formula, symmetry, system, theory, remark, result, measured
Sn3 Zr5, P63/mcm, "(10-11)-oriented surface, terminated by half a layer of Zr, with Sn beneath", r2SCAN meta-GGA, -, E_vac − E_F 3.60 eV, -
wolframite-type gallium tantalate, -, "tantalum-site lanthanum (LaTa), 1 out of 8", r2SCAN meta-GGA, -, theoretical largest spacing between adjacent energy levels near the Fermi level 3.602 eV; theoretical E_LUMO − E_HOMO 0.214 eV, "undoped GaTaO4 (P2/c): band gap = 4.61 eV (powder, diffuse reflectance)"
Ag24 S32 Sb7 Si1, Cm, -, r²SCANh, -, net magnetization 0.00 Bohr magnetons per atom, -
C16H19BrO3, P-1, -, r²SCAN+rVV10, -, electron effective mass m_e* at 13° to [10−1] 23 m_0; electron effective mass m_e* at 2° to [101] 31 m_0, -
Al1 Co1 Mn1 Rh1, F-43m, -, r2SCAN meta-GGA, -, ratio of absorption cross-section to particle volume for a small sphere suspended in water at wavelengths of 400 to 700 nm 12 μm²/μm³; ratio of absorption cross-section to particle volume for a small sphere suspended in water at wavelengths of 700 to 1350 nm 4.8 μm²/μm³, -
ZrCoP, Pnma, -, HSE06+SOC, -, undoped Seebeck coefficient at 300 K in the density-of-states scattering model -25 μV K⁻¹; undoped Seebeck coefficient at 600 K in the density-of-states scattering model -46 μV K⁻¹; undoped Seebeck coefficient at 900 K in the density-of-states scattering model -50 μV K⁻¹, -
Mo2 O7 Y2, I41/a, -, r²SCAN+U, -, formation energy per atom -2.96 eV atom⁻¹, -
Dion–Jacobson layered perovskite CsBa2Nb3O10, -, -, r2SCAN meta-GGA, -, strongest IR peak position 184 cm^-1; integrated intensity of the strongest infrared absorption band 5797 km/mol; IR intensity summed over all modes 24250 km/mol; highest polar longitudinal optical phonon frequency 947 cm^-1, -
Ag1 O8 Rh1 S2, C2/m, p-type conduction, r²SCAN+SOC, -, thermopower S with 1e+18 carriers/cm³ at 300 K 690 μV K⁻¹; thermopower S with 1e+19 carriers/cm³ at 300 K 492 μV K⁻¹; thermopower S with 1e+20 carriers/cm³ at 300 K 295 μV K⁻¹; thermopower S with 1e+21 carriers/cm³ at 300 K 109 μV K⁻¹, -
Mn1 V2 Zr1, Immm, -, PBEsol+DMFT, -, maximum long-time d-shell magnetic moment in the paramagnetic phase 0.352 μ_B; max. d-shell μ_inst 1.961 μ_B; quasiparticle mass enhancement factor m*/m_b 1.348, -
amorphous Si66Ca34 oxynitride with 7% N, -, -, r²SCAN+rVV10, a learned potential made the glass, harmonic c_V at 100 K 0.282 J/(g K); harmonic c_V at 150 K 0.433 J/(g K); harmonic c_V at 200 K 0.553 J/(g K); harmonic c_V at 250 K 0.650 J/(g K); harmonic c_V at 300 K 0.728 J/(g K); harmonic c_V at 400 K 0.845 J/(g K), -
Ir1 Ni2 Pt3, Cmmm, Mössbauer signal from 193Ir nuclei, r2SCAN meta-GGA, -, δ(Ir) relative to metallic Ir -0.40 mm/s, -